cubic Rh3Pt (Pm-3m, #221) by PBEsol+DMFT → coefficient of the T-linear term in the electronic heat capacity 16.480 mJ/(mol K²)
tetragonal NbNiGe (I4/mmm, #139) by PBEsol+DMFT → coefficient of the T-linear term in the electronic heat capacity 7.104 mJ/(mol K²)
tetragonal Ru2CoAl2 (I4/mmm, #139), (001) face, 7.0 Å thick film by PBEsol+DMFT → coefficient of the T-linear term in the electronic heat capacity 50.70 mJ/(mol K²)
orthorhombic HfV3CN2 (Imm2, #44), lattice fixed to that of HfNb3CN2 by PBEsol+DMFT → coefficient of the T-linear term in the electronic heat capacity 24.738 mJ/(mol K²)
orthorhombic Ru4Co2PtNi (Amm2, #38) by PBEsol+DMFT → coefficient of the T-linear term in the electronic heat capacity 53.936 mJ/(mol K²)
rhombohedral perovskite LaNiO3 by PBEsol+DMFT → coefficient of the T-linear term in the electronic heat capacity 9.250 mJ/(mol K²); vs measured: Sommerfeld coefficient 11.7 mJ/(mol K²) (on a single crystal)
trigonal Ti6O (P-31m, #162), under uniaxial strain of -1% in the [0001] direction by PBEsol+DMFT → coefficient of the T-linear term in the electronic heat capacity 13.230 mJ/(mol K²)
cubic ZrPdCuSn (F-43m, #216) by PBEsol+DMFT → coefficient of the T-linear term in the electronic heat capacity 3.204 mJ/(mol K²)
cubic ScIrCoGe (F-43m, #216), P = 15 GPa by PBEsol+DMFT → coefficient of the T-linear term in the electronic heat capacity 25.584 mJ/(mol K²)
trigonal HfVZr3S10 (P3m1, #156) by PBEsol+DMFT → coefficient of the T-linear term in the electronic heat capacity 64.83 mJ/(mol K²)
Mg4NiPtS8 (C2/m), +1.6% uniaxial strain along [100] by PBEsol+DMFT → coefficient of the T-linear term in the electronic heat capacity 9.65 mJ/(mol K²)
tetragonal WCo8 (I4/mmm, #139) by PBEsol+DMFT → coefficient of the T-linear term in the electronic heat capacity 80.055 mJ/(mol K²)